Computed values

Task: estimate the r²SCAN result for Nd3Ni2Ga3 (Cmcm).
Answer: shear modulus 21 GPa and Young's modulus 58 GPa

Q: What does r²SCAN+D3(BJ) give for SbBr3 (P-1) (at 4 GPa)?
A: The volume is 28.7 Å³/atom.
In experiments on SbBr3 (P212121) at ambient pressure, the volume is 34.39 Å³/atom (diffraction).

Task: estimate the r²SCAN result for Ag2Au3Ge (P21/m).
Answer: electrons per atom (filled shells, Ag 4d) 9.9, band centre from the Fermi level (filled shells, Ag 4d) -4.59 eV, electrons per atom (filled shells, Au 5d) 9.7, band centre from the Fermi level (filled shells, Au 5d) -4.52 eV, electrons per atom (filled shells, Ge 4s) 1.8 and band centre from the Fermi level (filled shells, Ge 4s) -8.26 eV

Q: What does r²SCAN+U+rVV10 give for MnThI6 (P-31m)?
A: The sizes of spin moments (with spin-orbit coupling, Mn) is 4.62 μB.